{"compound": "monoclinic KTlTe5", "space_group": "Cm", "method": "r2SCAN+rVV10", "interband absorption onset energy [eV]": 0.49, "opaque-surface solar absorptance α_sol [%]": 52, "T_vis of a 10 nm film [%]": 22, "width of the photon-energy range with hyperbolic dispersion [eV]": 0.00, "average imaginary part of the interband relative permittivity (800–2500 nm)": 13}
{"compound": "BaTiN2", "space_group": "P4/nmm", "method": "r2SCAN", "mass per unit volume [g/cc]": 5.55, "energy above the convex hull of competing phases [meV atom⁻¹]": -117, "cohesion energy [eV per atom]": 5.60}
{"compound": "hexagonal chromium diselenide", "space_group": "P63/mmc", "method": "r2SCAN+rVV10", "formation energy relative to the convex hull [meV atom⁻¹]": 153, "cohesion energy [eV per atom]": 3.59, "mass per unit volume [g/cc]": 5.72}
{"compound": "monoclinic C2H10N2O6P2Zn2", "space_group": "P21/c", "method": "r2SCAN+rVV10", "electron occupation of the 2p subshell per carbon atom": 2.9, "occupied C 2p band center relative to the valence band maximum [eV]": -4.42, "electron occupation of the 3p subshell per phosphorus atom": 1.4, "occupied P 3p band center relative to the valence band maximum [eV]": -5.32, "electron occupation of the 2p subshell per oxygen atom": 5.2, "occupied O 2p band center relative to the valence band maximum [eV]": -2.75}
{"compound": "monoclinic U3Ni2P4", "space_group": "C2/m", "method": "r2SCAN", "density of states at the Fermi level with spin-orbit coupling [per eV per atom]": 0.79}
{"compound": "orthorhombic Mn5Ru", "space_group": "Amm2", "method": "MACE-MPA-0 (machine-learned potential)", "remark": "without LO-TO splitting", "top zone-centre optical mode [cm^-1]": 221}
{"compound": "monoclinic magnesium aluminium oxide", "space_group": "P21/m", "method": "r2SCAN", "mass per unit volume [g/cc]": 3.57, "energy above the convex hull of competing phases [meV atom⁻¹]": 121, "cohesion energy [eV per atom]": 6.03, "experimental value": "MgAl2O4 (Fd-3m): cohesive energy 6.101 eV per atom; MgAl2O4 (spinel, Fd-3m): density 3.58 g/cm³"}
{"compound": "monoclinic zinc metagermanate", "space_group": "C2/c", "system": "at 600 K", "method": "r2SCAN", "a-axis phonon thermal conductivity κph [W m-1 K-1]": 2.1, "κ_lat (b axis) [W m-1 K-1]": 1.9, "c-axis phonon thermal conductivity kph [W m-1 K-1]": 2.6}
{"compound": "P in place of Si at the interface of Ti(0001) on 4H-SiC(0001)", "system": "3.05×10¹⁴ per cm²", "method": "HSE06", "remark": "the cell has a built-in field; a lone dopant may differ; an idealized interface; the same calculation in r2SCAN failed its lab check on Si and Ge", "electron injection barrier at the contact [eV]": 0.66, "barrier height for hole injection from the contact [eV]": 2.48}
{"compound": "Y5B", "space_group": "R-3m", "method": "PET-OMat-S (machine-learned potential)", "remark": "without LO-TO splitting", "top zone-centre optical mode [cm^-1]": 453}
{"compound": "tetragonal TiMn5Al4", "space_group": "P4/mmm", "method": "r2SCAN", "electronic density of states at the Fermi level N(EF) [per eV per atom]": 0.51}
{"compound": "NdCuW2O8", "space_group": "P-1", "method": "r2SCAN", "Bader volume averaged over Nd sites [Å3]": 17.1, "Bader volume averaged over Cu sites [Å3]": 14.8, "Bader volume averaged over W sites [Å3]": 9.2, "Bader volume averaged over O sites [Å3]": 14.1}
{"compound": "monoclinic BiP5", "space_group": "P21/m", "system": "electrons as charge carriers", "method": "HSE06+SOC", "thermopower S with 1e+18 carriers/cm³ at 600 K [μV/K]": -16, "thermopower S with 1e+19 carriers/cm³ at 600 K [μV/K]": -21, "thermopower S with 1e+20 carriers/cm³ at 600 K [μV/K]": -66, "thermopower S with 1e+21 carriers/cm³ at 600 K [μV/K]": -60}
{"compound": "trigonal AcTc2O8I", "space_group": "P-3m1", "method": "r2SCAN shifted to the HSE06 gap", "calculated absorption threshold measured from the band-gap energy [eV]": 0.06, "energy at which direct absorption first reaches 10 per micrometre [eV]": 2.54, "α at 589 nm (direct transitions only) [per μm]": 0.00, "ideal solar cell efficiency for a 0.5 μm thick absorber with direct absorption only [%]": 14.6}
{"compound": "amorphous arsenic-phosphorus-selenium (16 at.% As, 5 at.% P and 79 at.% Se)", "method": "r2SCAN+rVV10", "remark": "a learned potential made the glass; this method failed its lab check; its conductivities tend to be low", "harmonic (Allen-Feldman) thermal conductivity at 100 K [W m-1 K-1]": 0.125, "harmonic (Allen-Feldman) thermal conductivity at 150 K [W m-1 K-1]": 0.131, "harmonic (Allen-Feldman) thermal conductivity at 200 K [W m-1 K-1]": 0.133, "harmonic (Allen-Feldman) thermal conductivity at 250 K [W m-1 K-1]": 0.134, "harmonic (Allen-Feldman) thermal conductivity at 400 K [W m-1 K-1]": 0.136, "harmonic (Allen-Feldman) thermal conductivity at 500 K [W m-1 K-1]": 0.136}
{"compound": "alpha-SnO", "space_group": "P4/nmm", "system": "N on O's site next to interstitial H", "method": "HSE06", "magnetic moment (q = 0) [Bohr magnetons]": 0}
{"compound": "tetragonal BaMg2Sb2", "space_group": "I4/mmm", "method": "r2SCAN+rVV10", "gravimetric heat capacity at constant volume (298 K) [J/g·K]": 0.276}
{"compound": "In3Ga3S3Te2Se", "space_group": "P31m", "method": "rVV10", "B0 [GPa]": 28}
{"compound": "tetragonal SrTiO3", "space_group": "I4/mcm", "system": "+1% uniaxial strain along [100]", "method": "PBEsol0", "calculated energy gap [eV]": 4.0, "experimental value": "SrTiO3 (perovskite, I4/mcm): band gap 3.25 eV (single crystal, 8 K, time-gated photoluminescence)"}
{"compound": "cubic VTc2As", "space_group": "Fm-3m", "system": "(211) slab", "method": "r2SCAN+rVV10", "surface energy [J/m^2]": 2.4}
{"compound": "cubic Al3TiN4", "space_group": "Pm-3m", "method": "r2SCAN", "average partial charge on aluminum by Bader partitioning [e]": 2.53, "average partial charge on titanium by Bader partitioning [e]": 1.87, "average partial charge on nitrogen by Bader partitioning [e]": -2.37}
{"compound": "CsLiS", "space_group": "P4/nmm", "method": "r2SCAN+rVV10", "B/G": 1.55, "speed of longitudinal sound waves [km/s]": 3.61, "vt [km/s]": 2.13, "average sound velocity [km/s]": 2.36, "T_Debye [K]": 239, "κ_min [W m-1 K-1]": 0.51}
{"compound": "tetragonal La2Pt4AlGe3", "space_group": "P-4m2", "method": "r2SCAN", "electron occupation of the 3p subshell per aluminum atom": 2.0, "centroid of the occupied Al 3p PDOS (EF = 0) [eV]": -3.38, "electron occupation of the 4s subshell per germanium atom": 1.4, "centroid of the occupied Ge 4s PDOS (EF = 0) [eV]": -9.28, "electron occupation of the 4p subshell per germanium atom": 2.8, "centroid of the occupied Ge 4p PDOS (EF = 0) [eV]": -3.78}
{"compound": "Rh(111)/ThO2(111)", "method": "r2SCAN+rVV10", "remark": "this method failed a lab check: a work of adhesion's change between two substrates", "interface separation energy [J/m^2]": 1.40, "interfacial work of adhesion (bounded above by 2γ of the metal) [J/m^2]": 1.40, "Young's contact angle [deg]": 118}